[r2SCAN+rVV10] cubic antiperovskite Ba3SnO: bulk modulus B = 43 GPa
[r2SCAN] MnAg3Zn4 in P4/mmm: bulk modulus B = 104 GPa
[r2SCAN] calcium tetraboride in P4/mbm: bulk modulus B = 149 GPa
[r2SCAN] Mg4Au3Ga in P4/mmm: bulk modulus B = 79 GPa
[r2SCAN] Sc6Fe2Hg in Immm: bulk modulus B = 69 GPa
[r2SCAN] quartz-type BPO4 in P3121: bulk modulus B = 96 GPa [measured: BPO4 (I-4): bulk modulus 56 GPa (powder, high-pressure X-ray diffraction)]
[r2SCAN+U] Y2AlMoO6 in P21/c: bulk modulus B = 202 GPa
[r2SCAN] SrIr3Ge2 in P6/mmm: bulk modulus B = 174 GPa
[rVV10] ordered HfS0.5Se0.5Te in P3m1: bulk modulus B = 32 GPa
[r2SCAN] tetragonal mercury monoxide: bulk modulus B = 130 GPa [measured: HgO (Pnma): bulk modulus 44 GPa]
[r2SCAN] Sr2Pt3 in Cmce: bulk modulus B = 90 GPa
[r2SCAN] Pt4Cu3Sb in I4/mmm: bulk modulus B = 203 GPa
[r2SCAN+rVV10] C15H16AgN3O3S in P-1: bulk modulus B = 15 GPa
[r2SCAN] Ti4NbN in C2/c: bulk modulus B = 149 GPa
[r2SCAN] FeCo5Ga6 in Immm: bulk modulus B = 161 GPa
[r2SCAN] Ca2NiIr3Ge4 in P-4m2: bulk modulus B = 133 GPa
[r2SCAN+rVV10] NiGaF7 in P-1: bulk modulus B = 43 GPa
[r2SCAN] ErBi2O4Cl in P4/mmm: bulk modulus B = 80 GPa
[PBEsol] Co2RhNi3Mg6 in Immm: bulk modulus B = 106 GPa
[PBEsol] SrPdGa2Si in C2: bulk modulus B = 82 GPa
[r2SCAN] lambda-lanthanum orthoborate: bulk modulus B = 113 GPa
[r2SCAN+rVV10] TlLuTe2 in R-3m: bulk modulus B = 38 GPa
[PBEsol] lead(II) titanate in P21/m: bulk modulus B = 49 GPa [measured: PbTiO3 (tetragonal perovskite, P4mm): bulk modulus 88 GPa (single crystal, Brillouin light scattering)]
[r2SCAN+rVV10] NbS2Cl2 in C2/m: bulk modulus B = 31 GPa